DFT results

reidite (ZrSiO4) (space group I41/a); PBE0@PBE; computed min. direct gap: 7.268 eV
Ta5GeC4 (space group P-6m2); r2SCAN meta-GGA; ΔH$_f$: -0.60 eV/atom
orthorhombic K$_5$GdO$_4$ (space group Pmmn); a learned potential, harmonic, on a structure that the potential relaxed and DFT didn't; MLIP-predicted lowest ω$_{opt}$(Γ) (< 0 if imaginary): 57 cm^-1; highest Γ-point phonon frequency without LO-TO splitting (machine-learning potential): 545 cm^-1; MLIP-predicted frequency of the softest cell-doubling mode (negative for an unstable mode): 30 cm^-1; most negative phonon frequency (MLIP, 0 if no imaginary modes): 0 cm^-1; highest phonon frequency from a machine-learned interatomic potential: 547 cm^-1; mean phonon frequency ⟨ω⟩ (MLIP): 202 cm^-1
tetragonal LuAcPt (space group P4/nmm); r2SCAN+rVV10; net spin moment: 0.00 Bohr magnetons per atom
rutile magnesium difluoride (space group P4$_2$/mnm); PET-OMat-S (machine-learned potential); cell volume per atom: 11.4 Å^3/atom; vs observed: volume 10.88 Å³/atom (diffraction)
(110)-oriented chalcopyrite silver gallium disulfide surface (space group I$\bar{4}$2d), film thickness 6.0 Å; DFT-LDA; computed min. direct gap: 1.779 eV; vs observed: bulk AgGaS2 (chalcopyrite, I-42d): band gap 2.69 eV (300 K, direct)
monoclinic Ge$_5$F$_{12}$ (space group P2$_1$/c); r2SCAN+rVV10; ΔH$_f$: -2.35 eV/atom
cubic UOsSn (space group F$\bar{4}$3m); DFT (PBE); cell volume per atom: 23.5 Å^3/atom
triclinic HgSnF$_7$ (space group P1); optB86b-vdW; computed minimum direct band gap: 0.52 eV
δ′-niobium(III) nitride (space group P6$_3$/mmc), +2% (0001) biaxial strain; DFT (PBEsol); softest optical mode frequency at q = 0 (negative if unstable): 158.7 cm^-1; ab-plane electron-phonon resistivity at 300 K: 16.83 micro-ohm cm; c-axis resistivity due to electron-phonon scattering at 300 K: 13.74 micro-ohm cm; EPC constant λ: 0.219; mean free path of electrons at 300 K: 13.08 nm; vs observed: unstrained NbN (fcc, Fm-3m): resistivity 78 μΩ cm; unstrained NbN (phase not stated): electron–phonon coupling constant 0.95 (femtosecond pump-probe reflectivity)
tetragonal VTaNbC$_3$ (space group I4mm); DFT (PBEsol); ρ: 9.630 g/cm^3; mean nearest-neighbour (NN) spacing: 2.125 angstrom; unit cell dimension a: 3.084 angstrom; lattice parameter c: 13.08 angstrom; avg. NN distance at the V site (6 neighbors): 2.168 angstrom
hexagonal Ni$_6$GaGe$_2$ (space group P$\bar{6}$2m); r2SCAN meta-GGA; ΔH$_f$: -0.25 eV/atom